* spinel mercury chromite: HSE max abs(m) in Cr atomic spheres 2.51 μB [experiment: ordered moment 1.74 μB (for Cr, assuming a single magnetic phase, at a low temperature, by neutron diffraction, on a polycrystal)]
* orthorhombic SrVO₂(SeO₃)F [#61], N dopant on an O site, site 8c at 0.23 0.04 0.06, in the growth that favours it most: r2SCAN with HSE06 band edges (remark: further charges may be stable) energy of formation for net charge +3 with the electron chemical potential at the VBM 0.30 eV, energy of formation for net charge +2 with the electron chemical potential at the VBM 1.26 eV, energy of formation for net charge +1 with the electron chemical potential at the VBM 2.22 eV, energy of formation for net charge 0 with the electron chemical potential at the VBM 4.20 eV, energy of formation for net charge -1 with the electron chemical potential at the VBM 6.37 eV
* orthorhombic yttrium tungstate, (1 0 0) slab, top layer O, then O and WO, from the bulk band edges: HSE VBM depth below vacuum 9.27 eV
* rhombohedral BaNbF₆ [#166]: r²SCAN Curie temperature 0.99 K, molecular-field ordering temperature 1.3 K, Weiss temperature 1.3 K, magnon bandwidth 1.2 meV, spin-wave stiffness 3.1 meV Å², micromagnetic exchange stiffness 0.01 pJ/m
* tetragonal YZrAs [#129]: r²SCAN unscreened Drude plasma energy 3.51 eV, unscreened plasma energy (minimum over polarisation directions) 2.20 eV, lowest plasmon energy 16.61 eV, solar-weighted absorptance of an optically thick sample 52 %, luminous transmittance of a 10 nm thick film 37 %, width of the hyperbolic frequency range 0.00 eV
* monoclinic LiHoO₂ [#14]: r²SCAN G 52.7 GPa, E-modulus 138 GPa, Poisson's ratio σ 0.30, calculated density 6.67 g cm⁻³, bulk modulus of elasticity 109 GPa, universal anisotropy index A^U 0.66
* orthorhombic LiCa₆Ni₅N₆ [#47], double counting: fixed, bands: pbesol, kelvin: 300: PBEsol+DMFT at 300 K with a fixed double counting magnetic-ion share of the DMFT DOS at the gap edge where that share is smaller (0 if gapless or if a wide band sets the gap) 0.00 %
* C54 titanium digermanide [#70]: PBEsol+DMFT at 600 K with a fixed double counting, paramagnetic charge gap of the paramagnetic DMFT solution 0.0 eV, DMFT mass enhancement 1.14, Sommerfeld parameter γ per f.u. in dynamical mean-field theory (DMFT) 3.0 mJ/(mol K²), largest instantaneous local magnetic moment along one axis from DMFT 1.64 μB, largest long-time local moment (z component, paramagnetic DMFT) 0.05 μB [experiment: band gap 0 eV (metallic, no gap)]
* rhombohedral Hf₂IrAl₃ [#166], neutral Hf on the Ir site, 24-atom cell, from the pure elements: MACE-MPA-0 (machine-learned potential) defect formation enthalpy ΔHf 2.49 eV
* monoclinic PdAu₆Zn₂ [#12]: r²SCAN zz component of the Pd electric-field-gradient tensor in its principal axis system -5.30 ×10²¹ V/m², EFG asymmetry (Pd) 0.40, modulus of the palladium nuclear quadrupole coupling e²Qq/h 84.6 MHz, highest-frequency Pd NQR line 24.7 MHz, zz component of the Zn electric-field-gradient tensor in its principal axis system -1.51 ×10²¹ V/m², EFG asymmetry (Zn) 0.57
* monoclinic Sn₂WO₅ [#14], (1 1 0) slab, top layer SnO, then O, half a layer of Sn₂O₂ and SnWO: r2SCAN+rVV10 change in distance of the outermost O atoms from the slab midplane on relaxation -0.10 Å, change in distance of the outermost Sn atoms from the slab midplane on relaxation -0.12 Å
* triclinic InGa₃O₆ [#2], (0 1 0) slab, top layer O, then InGaO₃, from the bulk band edges: r²SCAN surface EA 4.30 eV
* Na5Cl4Br [C2/m], (010) surface, 8.0 Å film: r2SCAN+D3(BJ) (remark: doubtful: it includes the strain energy of another functional's geometry) surface energy σ 0.46 J m-2
* cubic Fe₂Rh [#227]: r²SCAN (remark: doubtful) lowest q = 0 optical phonon frequency ν_opt (minus sign if imaginary) 73.39 cm^-1
* rhombohedral iridium(III) iodide (IrI₃) [#148]: r2SCAN+rVV10 energy above the hull (EAH) 0.0 meV per atom, cohesive energy 3.18 eV/atom, calculated density 7.26 g cm⁻³, SOC-corrected formation energy -0.167 eV/atom [experiment: IrI3 (monoclinic, C2/m): density 7.4 g/cm³]
* cubic Sc₃SnB [#221]: r2SCAN+SOC (remark: The undoped crystal's own electrons and holes change the coefficient by 10 μV/K or more up to 10²¹ per cm³ at 300 K, up to 10²¹ at 600 K and up to 10²¹ at 900 K, and the second set's often at heavier doping and lower temperature too. Those values hang on the overlap, and on giving electrons and holes the same relaxation time. r2SCAN can close a real gap. HSE06 gives these bands no gap) 300 K thermoelectric power (TEP) without doping 36 μV/K, 600 K thermoelectric power (TEP) without doping 37 μV/K, 900 K thermoelectric power (TEP) without doping 35 μV/K
* orthorhombic AuAlTe₂ [#72], Mg dopant on an Al site, in the growth that favours it most: r2SCAN+rVV10 with HSE06 band edges energy of formation for net charge 0 with the electron chemical potential at the VBM 1.26 eV, energy of formation for net charge -1 with the electron chemical potential at the VBM 1.31 eV
* Zn(0001)/Ti₂AlN(0001) stack: r2SCAN+rVV10 W_sep 3.33 J m-2, shortest interfacial contact distance 2.57 Å, Φ(film) − Φ(substrate) -0.627 eV
* monoclinic Na₂TiO₃ [#15]: r²SCAN √⟨u²⟩ per Cartesian component for Na at 298 K 0.106 Å, √⟨u²⟩ per Cartesian component for Ti at 298 K 0.077 Å, √⟨u²⟩ per Cartesian component for O at 298 K 0.093 Å
* rhombohedral Sc₂Cu₃Ga [#166]: r²SCAN E_f -0.37 eV/atom
* I41/amd Mo2N(001) on P42/mmc PtS(101): r2SCAN+rVV10 with HSE06 band edges (remark: this method failed a lab check: a barrier's change between two metals on one substrate) barrier height ΦBn 0.93 eV, barrier height ΦBp 0.63 eV
* La4ZnGa3 [I4/mmm]: r²SCAN R at λ = 450 nm 62 %, R at λ = 550 nm 63 %, R at λ = 633 nm 57 %, R at λ = 650 nm 58 %
* tetragonal Ba₂Au₃In₄Ge [#115]: r²SCAN CIELAB lightness L* 81, CIE 1976 a* coordinate 2, CIELAB yellow-blue coordinate b* 5, chroma in the CIE L*a*b* colour space 5
* monoclinic RhHfO₂(BO₃) [#9]: r²SCAN magnetic moment 0.00 μ_B/atom
* triclinic C₁₂H₁₆N₆O₁₀ [#2]: r2SCAN+rVV10 nitrogen 2p occupation number per atom 3.4, normalized first moment of the occupied N 2p projected density of states about the VBM -5.20 eV
* rhombohedral GeV(BO₃)₂ [#148]: r2SCAN+SOC m_orb(V) for M ∥ b -0.027 μB
* monoclinic Na₂Mn₂(C₂O₄)(SO₃)₂·2H₂O [#15]: r2SCAN+U+rVV10 stiffness matrix element C44 19.6 GPa, stiffness matrix element C55 20.7 GPa, stiffness matrix element C66 11.7 GPa, stiffness matrix element C15 -1.2 GPa, stiffness matrix element C25 2.7 GPa, stiffness matrix element C35 -1.2 GPa
* Pd6MnNiS8 [P2/m], +0.5% uniaxial strain along [100]: r²SCAN volume per atom 17.2 Å³/atom
* monoclinic Fe₃O₂(PO₄)₂ [#14]: r2SCAN+U energy above the hull (EAH) 59 meV per atom, calculated density 3.76 g cm⁻³
* monoclinic Na₂CdSnS₄ [#5]: r2SCAN, corrected for spin-orbit coupling E_f -0.95 eV/atom
* tetragonal Fe₂BiO [#141]: r²SCAN volume per atom 17.7 Å³/atom
* Mg2HfO4 [C2/m], -1.5% biaxial strain in the (100) plane: GGA-PBEsol (remark: without LO-TO splitting) top zone-centre optical mode 731 cm^-1